DFT results

Within r2SCAN, tristrontium tungstate [R-3, #148] (remark: without LO-TO splitting) is found to have a highest zone-center phonon frequency of 809 cm-1. LiPt2Zn [Fm-3m, #225] was studied in r2SCAN, where its density equals 14.39 g/cm³, its cohesive energy equals 4.24 eV/atom and its states at Fermi level equals 0.28 per eV per atom. V2Mo3Si3 [Fmm2, #42] was studied in r²SCAN+rVV10, where its density equals 7.20 g/cm³, its energy above competing phases equals 25 meV/atom, its cohesive energy equals 5.79 eV/atom and its states at Fermi level equals 0.65 per eV per atom. NiSi2 [Fm-3m] (-0.75% uniaxial strain along [001]) was studied in r2SCAN, where its density of states within about 0.2 eV of the Fermi level equals 0.271 states/eV per atom, its mean Fermi velocity equals 6.626 10⁵ m/s, its Drude plasma energy (mean over directions) equals 5.309 eV, its Drude plasma energy (in the basal plane) equals 5.380 eV, its Drude plasma energy (along c) equals 5.165 eV and its resistivity times mean free path, ρλ (mean over directions) equals 13.99 10⁻¹⁶ Ω m². Experimentally, unstrained NiSi2 (Fm-3m) has a plasma energy of 4.6 eV (Drude fit to optical constants). Experimentally, unstrained NiSi2 (Fm-3m) has a plasma energy of 4.6 eV. NaDyPb2 [P4/mmm] was studied in PBEsol, Reuss's bound at 300 K, where its Reuss bulk modulus at 300 K by PBEsol equals 43 GPa. Within r2SCAN, TiV4B4P3 [P-6m2, #187] is found to have a resistivity at 300 K of a square wire 8 nm wide in r2SCAN of 36.7 μΩ cm. Within linear response in PBEsol, Zr2PI2 [P-3m1] is found to have an electron-phonon coupling λ of 0.28. Within r²SCAN+rVV10, Mo3Te6Br [P-62m, #189] is found to have a formation energy of -0.22 eV/atom. phosphorus sesquisulfide [R3m, #160] was studied in r²SCAN+rVV10, where its calculated band gap equals 2.50 eV. Within r2SCAN, Mg5PbBi2 [R-3m, #166] is found to have a formation energy of -0.26 eV/atom. LaGaAl [P-6m2, #187] was studied in PBEsol, where its phonon-limited resistivity at 300 K equals 44.2 μΩ cm. SrThTe4 [P21, #4] was studied in r²SCAN+rVV10, where its formation energy equals -1.44 eV/atom. Within r2SCAN, BeB2Te4 [I-4, #82] is found to have an electronic permittivity of 9.54. orthorhombic hydrogen chloride was studied in rev-vdW-DF2, where its density equals 1.61 g/cm³ and its energy above competing phases equals -186 meV/atom. Experiment gives it a density of 1.507 g/cm³ (rhombic, 81 K). NbMo [Pm-3m, #221] was studied in optB88-vdW, where its Poisson's ratio (Hill average) equals 0.336, its longitudinal speed of sound in a polycrystal equals 5.917 km/s, its transverse speed of sound in a polycrystal equals 2.939 km/s and its elastic Debye temperature equals 383.6 K. Experiment gives Nb0.5Mo0.5 (alloy, bcc, Im-3m) a Debye temperature of 380 K (calorimetric). Within PBEsol, HfTaC2 [P4/nmm] is found to have a phonon-limited resistivity at 300 K of 22.4 μΩ cm. Within r2SCAN, LaPtGe3 [I4mm] is found to have a net magnetic moment of 0.00 μB/atom. ScNb2AlC2 [P63/mmc, #194] was studied in r²SCAN, harmonic, where its lowest optical phonon at Γ (negative if imaginary) by r2SCAN equals 72 cm⁻¹, its highest phonon at Γ without the LO shift by r2SCAN equals 660 cm⁻¹, its lowest phonon among the waves that double the cell (negative if imaginary) by r2SCAN equals 43 cm⁻¹, its most imaginary phonon (negative, or 0 if there is none) by r2SCAN equals 0 cm⁻¹, its top of the phonon spectrum by r2SCAN equals 660 cm⁻¹ and its mean phonon frequency by r2SCAN equals 348 cm⁻¹. Ba2PtAu [Amm2, #38] was studied in PBEsol, where its product of λ and the phonons' mean square energy equals 20 meV² and its logarithmic mean energy of the phonons that couple equals 7.3 meV. Within optB88-vdW, C54 titanium disilicide [Fddd, #70] (at 6 GPa) is found to have a calculated band gap of 0.00 eV. In experiments on TiSi2 (face-centred orthorhombic, Fddd) at ambient pressure, the band gap is 0 eV (a metal, no gap). Ti2CN [R3m, #160] was studied in PBEsol, where its resistivity from phonons at 300 K (in the basal plane) equals 16.95 μΩ cm, its resistivity from phonons at 300 K (along c) equals 16.37 μΩ cm, its electron-phonon coupling constant λ equals 0.326 and its electrons' mean free path at 300 K equals 7.958 nm. CoPtBe2 [Fm-3m, #225] was studied in r2SCAN, where its density equals 11.42 g/cm³ and its states at Fermi level equals 0.26 per eV per atom. W12HgC11 [P-6m2, #187] was studied in r2SCAN, where its volume equals 11.0 Å³/atom. Within PBE, D022 titanium trialuminide is found to have a density of states within about 0.2 eV of the Fermi level of 0.435 states/eV per atom and a mean Fermi velocity of 4.646 10⁵ m/s.